Simulation summary

r2SCAN+rVV10 and r2SCAN predicts that Sr3Sn2As4 in P2_1/c, #14 has an electron Fröhlich parameter α_e of 0.816, an electron polaron binding energy of 18 meV, a valence-band Fröhlich constant of 0.872, a hole polaron binding energy of 19 meV and a m_pol (holes) of 0.81 m_e. r2SCAN predicts that PtAuF6 in R-3, #148 (4 GPa) has a calculated energy band gap of 0.0 eV. Measurements on EuZrS3 (Pnma) find a volume of 22.28 Å³/atom (296 K, diffraction). r2SCAN gives EuZrS3 in Pnma, #62 a mean atomic volume of 23 Å³ per atom. r2SCAN gives Ti8FeRh3 in P4/mmm, #123 a C11 of 256 GPa, a C13 of 104 GPa, a C33 of 245 GPa, a C44 of 80.1 GPa and a C66 of 75.5 GPa.